{"compound": "ZnCN2 (zinc cyanamide)", "space_group": "I-42d, no. 122", "method": "HSE06", "theoretical E_g [eV]": 4.90, "expt.": "band gap 4.32 eV (indirect gap)"}
{"compound": "Zr2ON2", "space_group": "Fddd, no. 70", "method": "r²SCAN", "theoretical E_g [eV]": 1.67}
{"compound": "BiSbTe3", "space_group": "R3m, no. 160", "system": "2D form, 1 layer thick", "method": "SevenNet-0+D3(BJ) (machine-learned potential)", "cleaving energy [J/m^2]": 0.43}
{"compound": "NaAuZn2", "space_group": "Fm-3m", "method": "r²SCAN", "mass per unit volume [g/cm^3]": 8.88, "cohesive energy [eV per atom]": 2.01, "electronic density of states at the Fermi level N(E_F) [per eV per atom]": 0.28}
{"compound": "Y3CuAu2", "space_group": "P-3m1, no. 164", "method": "PBEsol", "atomic volume [Å^3/atom]": 21.7}
{"compound": "t-zirconium dioxide", "system": "at 5 GPa", "method": "rigid-ion Morse (force field)", "remark": "doubtful: this method may have relaxed the cell to another structure than the given one", "atomic volume [Å^3/atom]": 10.8, "expt.": "ZrO2 (P42/nmc) at ambient pressure: volume 11.13 Å³/atom (diffraction)"}
{"compound": "N-phase sodium niobate", "method": "HSEsol", "theoretical E_g [eV]": 4.04, "expt.": "NaNbO3 (Pbcm): band gap 3.4 eV (approximate typical value)"}
{"compound": "InAlSiS4", "space_group": "I222, no. 23", "method": "HSE06", "theoretical E_g (direct) [eV]": 3.29}
{"compound": "Cd4SSeTe2", "space_group": "Pm, no. 6", "method": "Stillinger-Weber (force field)", "lowest zone-centre optic mode frequency (negative when imaginary) [cm^-1]": 60.16}
{"compound": "ThMnPN", "space_group": "P4/nmm, no. 129", "method": "r²SCAN", "magnetic moment [μ_B/atom]": 0.00}
{"compound": "In2GaAs2Sb", "space_group": "I-4m2, no. 119", "method": "MACE-MPA-0 (machine-learned potential)", "lowest zone-centre optic mode frequency (negative when imaginary) [cm^-1]": 48.58}
{"compound": "Rb2LiVO4", "space_group": "Cmc2_1, no. 36", "method": "r²SCAN", "electron self-trapping energy [eV]": 0.89, "self-trapped electron level depth [eV]": 2.00, "V-centered electron polaron level depth [eV]": 2.00}